DFT results

Formula  Symmetry  System  experimental value  Method  Remark  Result
Fe3IrPt6  P21/m  -  -  r2SCAN meta-GGA  -  energy above the hull (EAH) 85 meV/atom; energy of cohesion 5.72 eV atom⁻¹; DOS(EF) 0.72 per eV per atom; unrenormalized Sommerfeld coefficient γ0 16.9 mJ/(mol K²); ρ 17.57 g/cm3; formation energy with SOC -0.185 eV atom⁻¹
Nb2InC MAX phase  P6_3/mmc  -  -  r2SCAN meta-GGA  -  phonon entropy Sph(50 K) 7.6 J/(mol K); phonon entropy Sph(100 K) 30.4 J/(mol K); phonon entropy Sph(200 K) 72.4 J/(mol K); phonon entropy Sph(298 K) 103.6 J/(mol K); phonon entropy Sph(600 K) 166.8 J/(mol K); phonon entropy Sph(1000 K) 216.0 J/(mol K)
hexagonal AgCu2Pt  P-6m2  -  -  PET-OMAD-S (machine-learned potential)  -  lowest Γ-point phonon frequency excluding acoustic modes (imaginary reported as negative) 53.26 cm-1; mean coefficient of linear thermal expansion at T = 300 K 16.58 ppm/K; linear thermal expansivity normal to the c-axis at 300 K 16.11 ppm/K; linear expansion coefficient α∥c at 300 K 17.52 ppm/K; thermodynamic Grüneisen parameter γth at 300 K 2.791; heat capacity Cp at 300 K 99.92 J/(mol K)
hexagonal Ca3Mg4  P6_3/m  -  -  r2SCAN meta-GGA  -  energy above the hull (EAH) 97 meV/atom; energy of cohesion 1.89 eV atom⁻¹; DOS(EF) 0.76 per eV per atom; unrenormalized Sommerfeld coefficient γ0 12.60 mJ/(mol K²); ρ 1.69 g/cm3
amorphous Al2O3-La2O3-Ta2O5 (molar ratio 51:33:16)  -  -  -  r²SCAN+rVV10  a learned potential made the glass  vibrational entropy at 300 K 2.27 k_B per atom; zero-point vibrational energy 74.4 meV/atom
monoclinic Zn6Ga5Al  C2/m  -  -  r2SCAN meta-GGA  -  energy above the hull (EAH) 77 meV/atom; energy of cohesion 2.14 eV atom⁻¹; DOS(EF) 0.26 per eV per atom; unrenormalized Sommerfeld coefficient γ0 7.3 mJ/(mol K²); ρ 6.65 g/cm3
monoclinic PdPtNi2Te8  C2/m  -  -  PBEsol+DMFT  -  coefficient of the T-linear term in the electronic heat capacity 16.75 mJ/(mol K²)
Mg5Rh2  Ibam  -  -  r2SCAN meta-GGA  -  energy above the hull (EAH) 49 meV/atom; energy of cohesion 3.11 eV atom⁻¹; DOS(EF) 0.37 per eV per atom; unrenormalized Sommerfeld coefficient γ0 6.16 mJ/(mol K²); ρ 4.39 g/cm3
spinel Tm2CdS4  -  -  -  r2SCAN meta-GGA  -  phonon entropy Sph(50 K) 30.8 J/(mol K); phonon entropy Sph(100 K) 82.6 J/(mol K); phonon entropy Sph(200 K) 171.5 J/(mol K); phonon entropy Sph(298 K) 233.8 J/(mol K); phonon entropy Sph(600 K) 350.7 J/(mol K); phonon entropy Sph(1000 K) 438.9 J/(mol K)
SrNi6Sn6  Immm  -  -  r2SCAN meta-GGA  -  energy above the hull (EAH) 128 meV/atom; energy of cohesion 3.98 eV atom⁻¹; DOS(EF) 0.59 per eV per atom; unrenormalized Sommerfeld coefficient γ0 18.1 mJ/(mol K²); ρ 8.68 g/cm3; formation energy with SOC -0.185 eV atom⁻¹
SrIn4Ge2  Cmmm  -  -  r2SCAN meta-GGA  -  energy above the hull (EAH) 121 meV/atom; energy of cohesion 2.91 eV atom⁻¹; DOS(EF) 0.45 per eV per atom; unrenormalized Sommerfeld coefficient γ0 7.49 mJ/(mol K²); ρ 6.27 g/cm3
monoclinic Ho(OH)2Cl  P2_1/m  -  -  r²SCAN+rVV10  -  phonon entropy Sph(50 K) 9.0 J/(mol K); phonon entropy Sph(100 K) 30.0 J/(mol K); phonon entropy Sph(200 K) 72.0 J/(mol K); phonon entropy Sph(298 K) 108.0 J/(mol K); phonon entropy Sph(600 K) 186.0 J/(mol K); phonon entropy Sph(1000 K) 250.8 J/(mol K)
tetragonal Nb3Co  P4/mmm  lattice parameters set to Nb3Ru values  -  PBEsol+DMFT  -  coefficient of the T-linear term in the electronic heat capacity 22.644 mJ/(mol K²)
orthorhombic La2Ni2Ga  Cmmm  -  -  r2SCAN meta-GGA  -  energy above the hull (EAH) 41 meV/atom; energy of cohesion 4.43 eV atom⁻¹; DOS(EF) 0.62 per eV per atom; unrenormalized Sommerfeld coefficient γ0 7.30 mJ/(mol K²); ρ 7.18 g/cm3
BaLu2S4  Pnma  -  -  r2SCAN meta-GGA  -  Cv(50 K) 51.8 J/(mol K); Cv(100 K) 106.4 J/(mol K); Cv(200 K) 150.5 J/(mol K); Cv(298 K) 163.1 J/(mol K); Cv(600 K) 171.5 J/(mol K); Cv(1000 K) 173.6 J/(mol K)
tetragonal PdPtSn4  P4/mmm  -  -  r2SCAN meta-GGA  -  energy above the hull (EAH) 3 meV/atom; energy of cohesion 4.19 eV atom⁻¹; DOS(EF) 0.30 per eV per atom; unrenormalized Sommerfeld coefficient γ0 4.26 mJ/(mol K²); ρ 9.49 g/cm3; formation energy with SOC -0.369 eV atom⁻¹
C-type Dy2O3  -  -  volume 15.01 Å³/atom (diffraction), density 8.15 g/cm³ (bcc), bulk modulus 144 GPa (powder, sonic resonance), heat capacity 116.27 J/(mol K) (298 K)  r2SCAN meta-GGA  -  V(300 K) 15.01 Å3/atom; density at 300 K 8.25 g/cm3; bulk modulus K0 in the static approximation 156 GPa; bulk modulus of elasticity at 0 K 153 GPa; bulk modulus of elasticity at 300 K 151 GPa; Cp(300 K) 103.0 J/(mol K)
cubic ZrIrSn  F-43m  -  -  r2SCAN meta-GGA  -  energy above the hull (EAH) 14 meV/atom; energy of cohesion 6.18 eV atom⁻¹; DOS(EF) 1.59 per eV per atom; unrenormalized Sommerfeld coefficient γ0 11.25 mJ/(mol K²); ρ 10.37 g/cm3; formation energy with SOC -0.816 eV atom⁻¹
tetragonal RhPd6Au  P4/mmm  -  -  r2SCAN meta-GGA  -  energy above the hull (EAH) 29 meV/atom; energy of cohesion 4.18 eV atom⁻¹; DOS(EF) 1.04 per eV per atom; unrenormalized Sommerfeld coefficient γ0 19.60 mJ/(mol K²); ρ 12.83 g/cm3; formation energy with SOC -0.002 eV atom⁻¹
monoclinic GaTaO4  C2/m  -  -  r2SCAN meta-GGA  -  Cv(50 K) 14.4 J/(mol K); Cv(100 K) 45.0 J/(mol K); Cv(200 K) 88.2 J/(mol K); Cv(298 K) 111.0 J/(mol K); Cv(600 K) 136.8 J/(mol K); Cv(1000 K) 144.6 J/(mol K)
amorphous Co57B32P11  -  -  -  r2SCAN meta-GGA  a learned potential made the glass  vibrational entropy at 300 K 2.54 k_B per atom; zero-point vibrational energy 59.7 meV/atom
trigonal Ba3Ag2Zn2P4  P-3m1  -  -  r²SCAN+rVV10  -  Cv(50 K) 108 J/(mol K); Cv(100 K) 191 J/(mol K); Cv(200 K) 246 J/(mol K); Cv(298 K) 261 J/(mol K); Cv(600 K) 271 J/(mol K); Cv(1000 K) 273 J/(mol K)
orthorhombic CaAlSi2  Pnma  -  -  r2SCAN meta-GGA  -  energy above the hull (EAH) 123 meV/atom; energy of cohesion 4.01 eV atom⁻¹; DOS(EF) 0.37 per eV per atom; unrenormalized Sommerfeld coefficient γ0 3.48 mJ/(mol K²); ρ 2.61 g/cm3
LaCuO3  R-3c  +2.4% uniaxial strain along [11-20], other dimensions held  -  PBEsol+DMFT  -  coefficient of the T-linear term in the electronic heat capacity 3.800 mJ/(mol K²)